Calculated properties

| crystal | symmetry | system | theory | remark | result |
|---|---|---|---|---|---|
| Sr<sub>3</sub>Ag<sub>7</sub>Zn<sub>2</sub> | R-3m, No. 166 | - | r2SCAN | - | permittivity at 633 nm (ε1) -14; permittivity at 633 nm (ε2) 8.9 |
| KCoFe2Cl8 | P1 | - | HSE06 | - | calculated band gap 1.31 eV |
| Tb<sub>2</sub>Al | Pnma, No. 62 | - | r2SCAN | - | unscreened plasma energy of free electrons 2.40 eV; least unscreened plasma energy over polarisations 2.08 eV; lowest plasmon 12.91 eV; plasmonic quality −ε1/ε2 at 633 nm 0.00; sunlight absorbed by an opaque piece 44 %; daylight through a 10 nm film 25 % |
| BaSr2Nb6F20 | C2/c | - | r2SCAN | - | density 4.34 g/cm³; energy above competing phases 30 meV/atom; cohesive energy 5.46 eV/atom |
| Sc<sub>2</sub>NbGaC | P4/mmm, No. 123 | - | PET-OMat-S (machine-learned potential) | - | lowest optical phonon at the zone centre (negative if imaginary) 114.1 cm⁻¹ |
| Zn<sub>2</sub>Sn<sub>2</sub>As<sub>3</sub>N | C2, No. 5 | at T = 300 K | r2SCAN | - | median free path (heat carriers) 140 nm; median speed (heat carriers) 2.3 km/s; median lifetime (heat carriers) 49 ps |
| GeSiO4 | I-4 | - | r2SCAN | - | density 2.97 g/cm³; energy above competing phases 52 meV/atom |
| cubic NiMnSb (110)/cubic TiCoSb (110) junction | - | - | r2SCAN+rVV10 | - | shortest distance across 2.53 Å; interface dipole 0.46 eV |
| CaSn3Se4 | Pm | - | r2SCAN+rVV10 | - | shear modulus 21.0 GPa; Young's modulus 53.6 GPa; Poisson ratio 0.27; density 5.50 g/cm³; hydrostatic bulk modulus 38.5 GPa; universal anisotropy index 2.2 |
| Na<sub>2</sub>Li<sub>2</sub>PaSe<sub>4</sub> | C2/m, No. 12 | - | r2SCAN | - | energy above hull 58 meV/atom; cohesive energy 3.91 eV/atom; density 4.55 g/cm³; formation energy with spin-orbit coupling -1.490 eV/atom |
| Ba5Ir2O9 | P321 | - | r2SCAN | - | electron mass (along c) 2.0 m_e |
| SrMgSn<sub>2</sub>O<sub>6</sub> | P4<sub>2</sub>/nmc, No. 137 | - | a hybrid's calculation of manganese's light (HSE06 ΔSCF on r2SCAN+U's structure, scaled to measurement) | - | energy of Mn²⁺'s emission 2.38 eV |
| Mg<sub>3</sub>Rh<sub>3</sub>Ga<sub>2</sub>B | P-62m, No. 189 | - | r2SCAN | - | volume 14.1 Å³ per atom |
| Zr2Ni4GaSb | P-3m1 | - | r2SCAN | - | field gradient Vzz (Zr) -3.89 ×10²¹ V/m²; field gradient's asymmetry (Zr) 0.00; quadrupole coupling size (Zr) 16.5 MHz; highest NQR line (Zr) 4.96 MHz; field gradient Vzz (Ga) 12.3 ×10²¹ V/m²; field gradient's asymmetry (Ga) 0.00 |
| BaFe<sub>2</sub>(PO<sub>4</sub>)<sub>2</sub> | P1, No. 1 | at T = 300 K | r2SCAN+U | - | lattice thermal conductivity (a) 3.5 W/(m K); lattice thermal conductivity (b) 3.7 W/(m K); lattice thermal conductivity (c) 1.9 W/(m K) |
| Cd<sub>3</sub>BiClI<sub>2</sub> | Pm, No. 6 | - | HSE06 | - | density 4.865 g/cm³; mean distance to the nearest neighbour 2.772 Å; lattice constant a 7.513 Å; lattice constant b 4.814 Å; lattice constant c 7.895 Å; β of the conventional cell 92.86 ° |
| LaNiZnAl | R3m, No. 160 | - | r2SCAN | - | absorption of a small sphere in water (400 to 700 nm) 22 μm²/μm³; absorption of a small sphere in water (700 to 1350 nm) 5.5 μm²/μm³ |
| Na2BiInO4 | P2/m | - | r2SCAN | - | hole mass (at 3° from a) 0.98 m_e; hole mass (along b) 4.9 m_e; hole mass (at 3° from the normal to the ab plane) 13 m_e |
| Nb<sub>8</sub>Rh | I4/mmm, No. 139 | - | r2SCAN | - | bulk modulus 192 GPa |
| InBiSb2S3Te3 | Pm | - | rev-vdW-DF2 | - | formation energy -0.28 eV per atom |
| Na<sub>2</sub>CuNbS<sub>4</sub> | P-42m, No. 111 | - | r2SCAN+rVV10 | - | field gradient Vzz (S) 3.91 ×10²¹ V/m²; field gradient's asymmetry (S) 0.31; quadrupole coupling size (S) 6.56 MHz; highest NQR line (S) 3.33 MHz |
| AuGeP | R3m, No. 160 | - | PET-OMAD-S (machine-learned potential) | - | lowest optical phonon at the zone centre (negative if imaginary) 76.45 cm⁻¹ |
| YHf<sub>2</sub>Fe<sub>9</sub> | R-3m, No. 166 | - | r2SCAN | metallic, and in good metals electrons carry most of the heat | bulk over shear modulus 1.75; longitudinal sound speed 5.35 km/s; transverse sound speed 3.05 km/s; mean sound speed 3.38 km/s; Debye temperature 414 K; minimum lattice thermal conductivity 1.1 W/(m K) |
| C<sub>24</sub>H<sub>18</sub>BrCo<sub>2</sub>KO<sub>8</sub> | P-1, No. 2 | - | r2SCAN+rVV10 | - | quadrupole coupling size (Co) 154 MHz; highest NQR line (Co) 33.0 MHz; field gradient Vzz (Br) 3.04 ×10²¹ V/m²; field gradient's asymmetry (Br) 0.98; quadrupole coupling size (Br) 22.7 MHz; highest NQR line (Br) 13.0 MHz |
| orthorhombic CaVO<sub>3</sub> | Pnma, No. 62 | - | r2SCAN | - | volume 10.7 Å³ per atom |
| Co<sub>5</sub>Al<sub>4</sub>Sn | P4/mmm, No. 123 | - | HSE06 | - | calculated band gap 0.00 eV |
| MgPtBi | F-43m, No. 216 | - | LDA | - | density 10.92 g/cm³; energy above competing phases 15 meV/atom; states at Fermi level 0.37 per eV per atom |
| C<sub>12</sub>H<sub>9</sub>FOS<sub>2</sub> | P2<sub>1</sub>, No. 4 | - | r2SCAN+rVV10 shifted to the HSE06 gap | - | refractive index at 589 nm (at 35° from a) 1.84; refractive index at 589 nm (along b) 1.88; refractive index at 589 nm (at 28° from c) 2.19 |
| Al<sub>0.5</sub>Ga<sub>0.5</sub>As/Hg<sub>0.1875</sub>Zn<sub>0.8125</sub>S<sub>0.375</sub>Se<sub>0.625</sub> heterojunction grown on Ge(110) | - | - | HSE06 with spin–orbit coupling | this method failed a lab check: barrier for electrons | electron barrier from the first layer into the second -0.790 eV |
| SmCoO<sub>3</sub> | Pnma, No. 62 | (100) surface, top layer 2 O, then Sm, from the bulk band edges | HSE06 | 4f levels left out | surface electron affinity 4.37 eV |
| Sr<sub>3</sub>Tm<sub>2</sub>Si<sub>5</sub> | P2<sub>1</sub>/m, No. 11 | - | PET-OMat, harmonic, on a structure that the potential relaxed and DFT didn't | - | lowest optical phonon at Γ (negative if imaginary) by a learned potential -10 cm⁻¹; highest phonon at Γ without the LO shift by a learned potential 387 cm⁻¹; lowest phonon among the waves that double the cell (negative if imaginary) by a learned potential -10 cm⁻¹; top of the phonon spectrum by a learned potential 387 cm⁻¹ |
| CIN | P4/nmm, No. 129 | - | HSE06+D3 | - | mean electron effective mass 1.21 electron masses |